formula & symmetry & expt. & method & remark & formation energy per atom [eV per atom] \\
\hline
AcGaNpO6 & P312 & - & r2SCAN & - & -2.97 \\
Cs5CuAs2 & R-3m & - & HSE06 & - & -0.34 \\
Y$_2$ZnSe$_4$ & Pnma, No. 62 & - & r2SCAN+rVV10 & - & -1.78 \\
CrCl3 & C2/m & formation enthalpy = -136.2 kcal/mol, or -1.477 eV/atom (violet form) & vdW-DF3-opt2 & - & -1.32 \\
TiO2 & C2/c & TiO2 (rutile, P42/mnm): formation enthalpy = -945 kJ/mol (298 K) & MACE-MPA-0 (machine-learned potential) & - & -3.17 \\
Ce$_3$Cu$_4$As$_4$O$_2$ & I4/mmm, No. 139 & - & r2SCAN & - & -1.49 \\
Hf$_6$Nb$_2$Mn$_{11}$ & P-6m2, No. 187 & - & PBEsol & - & -0.20 \\
InSe (indium(II) selenide) & I4/mmm, No. 139 & InSe (phase not stated): formation enthalpy = -118 kJ/mol, or -0.6115 eV/atom (powder, 298.15 K, uncertainty 13 kJ/mol, auxiliary data not documented, oxygen combustion calorimetry) & r2SCAN & - & -0.60 \\
cerussite (PbCO3) & Pnma & formation enthalpy = -699.1 kJ/mol (orthorhombic, 298 K) & SCAN & - & -1.47 \\
ScRh2NiB & P4/mmm & - & HSE06 & doubtful: it includes the strain energy of another functional's geometry & -0.90 \\
TiTa$_5$C$_2$N & Cm, No. 8 & - & r2SCAN & - & -0.85 \\
ordered Mg$_{0.5}$Cd$_{0.5}$Se & Cm, No. 8 & - & r2SCAN+rVV10 & - & -1.09 \\
La$_2$NiMnO$_6$ (lanthanum nickel manganese oxide) & P-1, No. 2 & - & r2SCAN+U & - & -2.75 \\
Ag$_{16}$In$_{16}$PSe$_{15}$S$_{15}$At & P1, No. 1 & - & HSEsol & - & -0.51 \\
FePd2 & Pnma & - & PBEsol & - & -0.06 \\
Ba$_2$Ag$_4$Sn$_3$Ge & P-4m2, No. 115 & - & r2SCAN & - & -0.36 \\
Ga2GeO5 & Pnnm & - & r2SCAN & - & -1.90 \\
Sr$_2$Pd$_3$AuSn$_4$ & P-4m2, No. 115 & - & r2SCAN & - & -0.70 \\
Heusler TiMnCo$_2$ & Fm-3m, No. 225 & - & r2SCAN & - & -0.38 \\
TaNi$_6$Be & Fm-3m, No. 225 & - & r2SCAN & - & -0.20 \\
russellite BWO & - & formation enthalpy = -1441 kJ/mol (oxide-melt solution calorimetry) & BEEF-vdW & - & -1.73 \\
KInF$_4$ (potassium tetrafluoroindate) & Pnma, No. 62 & - & r2SCAN & - & -2.94 \\
KSrIrWO6 & F-43m & - & PBEsol & - & -2.02 \\
Pt3Tl & Pm-3m & - & HSE06 & - & -0.16 \\